Computed values

Q: What does DFT (r2SCAN) give for AlNbO4 (P2/c)?
A: The maximum phonon frequency is 882 cm^-1, the highest zone-centre LO frequency is 875 cm^-1, the average phonon frequency ⟨ω⟩ is 431 cm^-1, the Debye temperature from the mean phonon frequency is 826 K, the largest phonon band gap is 0 cm^-1 and the zero-point energy is 80.1 meV/atom.

Task: estimate the DFT (r2SCAN) result for tin tantalum oxide (SnTaO3) (C2, #5) (remark: may be too low, without LO-TO splitting).
Answer: maximum phonon frequency 802 cm^-1

Task: estimate the DFT (r2SCAN) result for zinc zirconium niobium oxide (ZnZrNb2O8) (P2, #3).
Answer: maximum phonon frequency 851 cm^-1, highest zone-centre LO frequency 840 cm^-1, average phonon frequency ⟨ω⟩ 362 cm^-1, Debye temperature from the mean phonon frequency 695 K, largest phonon band gap 0 cm^-1 and zero-point energy 67.3 meV/atom

Task: estimate the DFT (r2SCAN) result for zinc titanium fluoride (Zn2TiF8) (C2/m, #12).
Answer: maximum phonon frequency 704 cm^-1, highest zone-centre LO frequency 704 cm^-1, average phonon frequency ⟨ω⟩ 284 cm^-1, Debye temperature from the mean phonon frequency 545 K, largest phonon band gap 48 cm^-1 and zero-point energy 52.8 meV/atom

Task: estimate the r²SCAN+U result for Sr3CrSb2O9 (P-3m1) (remark: has imaginary modes; may be too low, without LO-TO splitting).
Answer: maximum phonon frequency 699 cm^-1

Task: estimate the DFT (r2SCAN) result for Ag2CdS3SeSi (Cm, #8).
Answer: maximum phonon frequency 525 cm^-1, highest zone-centre LO frequency 525 cm^-1, average phonon frequency ⟨ω⟩ 190 cm^-1, Debye temperature from the mean phonon frequency 365 K, largest phonon band gap 94 cm^-1 and zero-point energy 35.4 meV/atom

Task: estimate the DFT (r2SCAN) result for magnesium selenate (Cmcm, #63).
Answer: maximum phonon frequency 993 cm^-1, highest zone-centre LO frequency 993 cm^-1, average phonon frequency ⟨ω⟩ 424 cm^-1, Debye temperature from the mean phonon frequency 814 K, largest phonon band gap 236 cm^-1 and zero-point energy 78.9 meV/atom

Task: estimate the r²SCAN+rVV10 result for calcium cadmium antimonide (Ca2CdSb2) (Pnma, #62).
Answer: maximum phonon frequency 238 cm^-1, highest zone-centre LO frequency 238 cm^-1, average phonon frequency ⟨ω⟩ 121 cm^-1, Debye temperature from the mean phonon frequency 233 K, largest phonon band gap 0 cm^-1 and zero-point energy 22.5 meV/atom

Q: What does r²SCAN+U give for C6FeKLi3O12 (C2/c, #15)?
A: The maximum phonon frequency is 1725 cm^-1, the highest zone-centre LO frequency is 1722 cm^-1, the average phonon frequency ⟨ω⟩ is 572 cm^-1, the Debye temperature from the mean phonon frequency is 1098 K, the largest phonon band gap is 409 cm^-1 and the zero-point energy is 106.4 meV/atom.

Q: What does DFT (r2SCAN) give for Heusler Au2InY (Fm-3m, #225)?
A: The maximum phonon frequency is 163 cm^-1, the average phonon frequency ⟨ω⟩ is 88 cm^-1, the Debye temperature from the mean phonon frequency is 168 K, the largest phonon band gap is 34 cm^-1, the zero-point energy is 16.3 meV/atom and the cV(298 K) is 0.164 J/g·K.

Q: What does DFT (r2SCAN) give for NaBa3TaO6 (R-3c)?
A: The maximum phonon frequency is 703 cm^-1, the average phonon frequency ⟨ω⟩ is 259 cm^-1, the Debye temperature from the mean phonon frequency is 496 K, the largest phonon band gap is 94 cm^-1, the zero-point energy is 48.1 meV/atom and the cV(298 K) is 0.329 J/g·K.

Q: What does DFT (r2SCAN) give for C15 Fe2Zr (Fd-3m, #227)?
A: The maximum phonon frequency is 329 cm^-1, the average phonon frequency ⟨ω⟩ is 195 cm^-1, the Debye temperature from the mean phonon frequency is 374 K, the largest phonon band gap is 0 cm^-1, the zero-point energy is 36.3 meV/atom and the cV(298 K) is 0.341 J/g·K.
Experimentally, it has a Debye temperature of 432 K (polycrystal, from elastic constants, from sound velocities).

Task: estimate the DFT (r2SCAN) result for perovskite potassium copper trifluoride (I4/mcm, #140).
Answer: maximum phonon frequency 558 cm^-1, highest zone-centre LO frequency 558 cm^-1, average phonon frequency ⟨ω⟩ 221 cm^-1, Debye temperature from the mean phonon frequency 425 K, largest phonon band gap 0 cm^-1 and zero-point energy 41.2 meV/atom

Q: What does r²SCAN+rVV10 give for Bi6O12Te (R-3, #148)?
A: The maximum phonon frequency is 710 cm^-1, the average phonon frequency ⟨ω⟩ is 277 cm^-1, the Debye temperature from the mean phonon frequency is 532 K, the largest phonon band gap is 25 cm^-1, the zero-point energy is 51.6 meV/atom and the cV(298 K) is 0.251 J/g·K.

Task: estimate the DFT (r2SCAN) result for strontium chromium phosphide (SrCr2P2) (I4/mmm, #139).
Answer: maximum phonon frequency 358 cm^-1, average phonon frequency ⟨ω⟩ 211 cm^-1, Debye temperature from the mean phonon frequency 404 K, largest phonon band gap 0 cm^-1, zero-point energy 39.2 meV/atom and cV(298 K) 0.445 J/g·K

Q: What does r²SCAN+rVV10 give for Ca4SSeTe2 (P2/m, #10)?
A: The maximum phonon frequency is 273 cm^-1, the highest zone-centre LO frequency is 273 cm^-1, the average phonon frequency ⟨ω⟩ is 150 cm^-1, the Debye temperature from the mean phonon frequency is 287 K, the largest phonon band gap is 0 cm^-1 and the zero-point energy is 27.8 meV/atom.

Task: estimate the r²SCAN+U result for Ba2Cl2NiO10Te4 (P-1, #2).
Answer: maximum phonon frequency 771 cm^-1, highest zone-centre LO frequency 771 cm^-1, average phonon frequency ⟨ω⟩ 290 cm^-1, Debye temperature from the mean phonon frequency 557 K, largest phonon band gap 87 cm^-1 and zero-point energy 54.0 meV/atom

Task: estimate the DFT (r2SCAN) result for Cs2N6O18Th (P2_1/c, #14).
Answer: maximum phonon frequency 1595 cm^-1, highest zone-centre LO frequency 1591 cm^-1, average phonon frequency ⟨ω⟩ 534 cm^-1, Debye temperature from the mean phonon frequency 1024 K, largest phonon band gap 461 cm^-1 and zero-point energy 99.2 meV/atom

Task: estimate the r²SCAN+rVV10 result for calcium tin bromide (Ca2SnBr6) (P-31m, #162).
Answer: maximum phonon frequency 241 cm^-1, highest zone-centre LO frequency 238 cm^-1, average phonon frequency ⟨ω⟩ 111 cm^-1, Debye temperature from the mean phonon frequency 212 K, largest phonon band gap 35 cm^-1 and zero-point energy 20.6 meV/atom

Q: What does r²SCAN+rVV10 give for barium strontium calcium telluride (Ba2SrCaTe4) (P2/m, #10)?
A: The maximum phonon frequency is 185 cm^-1, the highest zone-centre LO frequency is 185 cm^-1, the average phonon frequency ⟨ω⟩ is 95 cm^-1, the Debye temperature from the mean phonon frequency is 183 K, the largest phonon band gap is 0 cm^-1 and the zero-point energy is 17.7 meV/atom.

Q: What does DFT (r2SCAN) give for CaBiO3 (R3)?
A: The maximum phonon frequency is 574 cm^-1, the highest zone-centre LO frequency is 566 cm^-1, the average phonon frequency ⟨ω⟩ is 277 cm^-1, the Debye temperature from the mean phonon frequency is 532 K, the largest phonon band gap is 29 cm^-1 and the zero-point energy is 51.6 meV/atom.

Task: estimate the DFT (r2SCAN) result for manganese ruthenium silicide (Mn2RuSi) (F-43m, #216).
Answer: maximum phonon frequency 326 cm^-1, average phonon frequency ⟨ω⟩ 214 cm^-1, Debye temperature from the mean phonon frequency 411 K, largest phonon band gap 9 cm^-1, zero-point energy 39.9 meV/atom and cV(298 K) 0.379 J/g·K

Q: What does DFT (r2SCAN) give for the Ca-Pt-Ga compound CaPtGa2 (Cmcm, #63)?
A: The maximum phonon frequency is 243 cm^-1, the average phonon frequency ⟨ω⟩ is 138 cm^-1, the Debye temperature from the mean phonon frequency is 265 K, the largest phonon band gap is 0 cm^-1, the zero-point energy is 25.7 meV/atom and the cV(298 K) is 0.255 J/g·K.

Q: What does DFT (r2SCAN) give for potassium praseodymium oxide (KPrO2) (R-3m, #166)?
A: The maximum phonon frequency is 496 cm^-1, the highest zone-centre LO frequency is 496 cm^-1, the average phonon frequency ⟨ω⟩ is 231 cm^-1, the Debye temperature from the mean phonon frequency is 444 K, the largest phonon band gap is 0 cm^-1 and the zero-point energy is 43.0 meV/atom.